Formula, Space group, System, Theory, Remark, Result, experimental value
TiMg₂O₄, "Imma, #74", at 12 gigapascals, HSE12, -, computed lowest direct band-gap energy E_dir 5.756 eV, -
AlZnLa₃S₇, "P6₃, #173", "N incorporated on the S sublattice, Wyckoff 2b, x = 1/3, y = 2/3, z = 0.78, at the chemical potential limit most favourable to the defect", r²SCAN with HSE06 band edges, -, defect formation enthalpy with the Fermi energy at midgap 2.43 eV, -
LuTa3O9, P21/m, (10-2) surface, DFT (r2SCAN), -, surface formation energy 0.9 J m-2, -
Mn₃Mg₂O₇, "P1̄, #2", -, r²SCAN+U, -, elastic stiffness constant C45 15.2 GPa; elastic stiffness constant C46 -11.8 GPa; elastic stiffness constant C56 1.9 GPa, -
c-BN, -, C incorporated on the B sublattice neighboring S incorporated on the N sublattice, DFT (r2SCAN), C_B–S_N(-2) can rearrange into a lower defect; C_B–S_N(-2) has rearranged away from the named sites; C_B–S_N can rearrange into a lower defect, metastable (-1/-2) defect level above the top of the valence band 4.78 eV, -
Ta₃NpRb₂O₁₂, "R3̄m, #166", -, DFT (r2SCAN), -, electron DOS effective mass 38 mₑ; effective DOS Nc (T = 300 K) 6e+21 cm⁻³; energy of the next conduction band above the lowest one 0.56 eV; hole eff. mass 2.9 mₑ; hole DOS mass mdh 11 mₑ; effective valence band density of states (300 K) 9.4e+20 cm⁻³, -
GaInNa₂Br₄, "P2/m, #10", -, r²SCAN+rVV10, -, computed VBM–CBM gap 2.5 eV, -
Ba₃As₂P₄O₁₆, "C2/c, #15", "C incorporated on the O sublattice, 8f (0.16, 0.43, 0.34), growth conditions giving the lowest defect formation energy", r²SCAN with HSE06 band edges, -, energy of formation for net charge +2 with the electron chemical potential at the VBM 0.40 eV; energy of formation for net charge +1 with the electron chemical potential at the VBM 1.82 eV; energy of formation for net charge 0 with the electron chemical potential at the VBM 4.43 eV; energy of formation for net charge -1 with the electron chemical potential at the VBM 7.72 eV; energy of formation for net charge -2 with the electron chemical potential at the VBM 11.77 eV, -
Tl₂Au₇, "R3̄m, #166", -, DFT (r2SCAN), -, ρ_calc 15.58 g cm⁻³; decomposition energy (negative if stable) 22 meV/atom; cohesive energy 3.13 eV/atom; DOS(EF) 0.48 per eV per atom, -
PdTiZr₂, "P4/mmm, #123", -, DFT (r2SCAN), -, K0 117 GPa, -
Al₃Cu, "P3̄m1, #164", -, SG4, -, "electronic density of states near the Fermi level (within about 0.2 eV) 0.307 states/eV per atom; average Fermi velocity 10.81 10⁵ m/s; polarization-averaged intraband plasma energy 9.151 eV; intraband plasma frequency ωp (E ∥ ab) 8.868 eV; ħω_p,c 9.693 eV; directionally averaged resistivity–mean free path product 7.405 10⁻¹⁶ Ω m²", -
Mg₃ScLa₁₂, "P4/mmm, #123", -, DFT (r2SCAN), -, E_form 0.0 eV/atom, -
BiPr₃Cs₄S₈, "R3̄m, #166", -, hybrid DFT (HSE06), 4f levels left out, computed SOC-corrected band gap 2.88 eV, -
melt-quenched amorphous Si₃₈C₂₁N₁₂H₂₉ (2.510 g/cc), -, -, r²SCAN+rVV10, a learned potential made the glass, pressure P 0.3 GPa, -
BaAgScSe3, Cmcm, at 300 K, r²SCAN+rVV10, -, 50% thermal conductivity accumulation frequency at 100 nm grain size 47 cm⁻¹; 90% thermal conductivity accumulation frequency at 100 nm grain size 145 cm⁻¹, -
NiTe₆O₁₃, "R3̄, #148", -, r²SCAN+U, -, E above hull 7 meV/atom; ρ_calc 6.01 g cm⁻³; heat of formation with spin-orbit effects included -1.153 eV/atom, "formation enthalpy -2198 kJ/mol (at 298 K, by acid-solution calorimetry)"
Sr3Mg2, P4/mbm, -, DFT (r2SCAN), "metallic, and in good metals electrons carry most of the heat", B/G ratio 2.26; longitudinal elastic wave velocity (vl) 3.44 km/s; sound velocity vT (shear mode) 1.82 km/s; mean sound velocity vm 2.03 km/s; ΘD 173 K; minimum lattice thermal conductivity κ_min 0.32 W/(m K), -
C₁₁H₉ClN₄O₄, "P1̄, #2", -, r²SCAN+rVV10, -, hole mass mh at 6° off the b-axis 6.0 mₑ; m* of holes at 17° from the a-axis 21 mₑ, -
PdSc, "Cmcm, #63", -, DFT (r2SCAN), -, computed VBM–CBM gap 0.0 eV, "PdSc (CsCl type, Pm-3m): band gap 0 eV (a metal, no gap)"
SrMg30NiO32, P4/mmm, -, r²SCAN+U, -, total magnetic moment per atom 0.0 μ_B/atom, -
LiLa2Rh4As3, P-4m2, -, DFT (r2SCAN), -, free-carrier plasma frequency 2.54 eV; root mean square (RMS) electron velocity on the Fermi surface 3.53 ×10⁵ m/s; electrical resistivity times electron MFP 30.3 ×10⁻¹⁶ Ω m²; lowest Drude plasma frequency 1.82 eV; Drude plasma energy (maximum over directions) 2.84 eV; ρλ product along the best axis 24.8 ×10⁻¹⁶ Ω m², -
GaAl₃S₄Te₂, "Cm, #8", -, DFT (r2SCAN), -, conduction-band effective mass 0.40 mₑ, -
MgBr₂(0001) covered by NaLuS₂(0001), -, -, r²SCAN+rVV10, -, work per unit area to separate the interface into two free surfaces 0.248 J m-2; shortest interatomic distance across the interface 3.17 Å; interfacial dipole -0.228 eV, -
Ba5Bi2O2, P4/mmm, -, r²SCAN+rVV10, -, mh* (ab plane) 0.24 mₑ; hole effective mass along the c axis 0.54 mₑ, -
Ba4MgCdBi4, Cm, -, DFT (r2SCAN), -, volume 40 Å³/atom, -
Xe, Im-3m, at 3 GPa, HSE06+BSE, -, Eb^exc of the direct-exciton ground state 0.692 eV; spectral position of the lowest-energy bright exciton 6.897 eV; n_BSE(589 nm) 1.839, "Xe (fcc, Fm-3m) at ambient pressure: exciton binding energy 1.02 eV (Wannier series Rydberg, fitted for n >= 2); Xe (solid, Fm-3m) at ambient pressure: refractive index 1.485 (at 589 nm, 80 K)"
MnSrBaS₃, "Pnma, #62", -, r²SCAN+rVV10, -, minimum Mn–S interatomic distance 2.39 Å; minimum Sr–S interatomic distance 2.93 Å; minimum Ba–S interatomic distance 3.15 Å, -
GaSbS₃, "Pnma, #62", "(001) surface, S-terminated, with Sb beneath, from the bulk band edges", hybrid DFT (HSE06), -, surface electron affinity χ 3.9 eV, -
Zn₂GeSiN₄, "I4̄, #82", "Zn vacancy, 2c lattice site at (0, 0.5, 0.25) in reduced coordinates", DD-RSH-CAM, -, (-1/-2) defect level above the top of the valence band 2.26 eV; (-1/-2) defect level below the bottom of the conduction band 2.32 eV, -
Al₂Ga₂P₃Sb, "R3m, #160", -, DFT (r2SCAN), -, lattice constant a 3.983 Å; cell parameter along the c axis 39.17 Å; ρ_calc 3.777 g cm⁻³; average nearest-neighbor distance 2.395 Å, -
TaLi₄N₃, "Ibca, #73", -, DFT (r2SCAN), -, atomisation energy per atom including spin-orbit effects 4.58 eV/atom, -
In₂CaS₄, "Cccm, #66", Sn incorporated on the In sublattice, r²SCAN with HSE06 band edges, -, zero-phonon line for hole capture in charge state 0 2.20 eV; Franck–Condon relaxation energy on hole trapping by the 0 charge state 0.83 eV; average phonon energy for hole capture in charge state 0 27 meV; Huang–Rhys factor (lower bound) for hole capture in the 0 charge state 30.6; classical barrier for nonradiative hole capture in charge state 0 0.57 eV; vertical emission energy for radiative hole capture by the 0 state 1.37 eV, -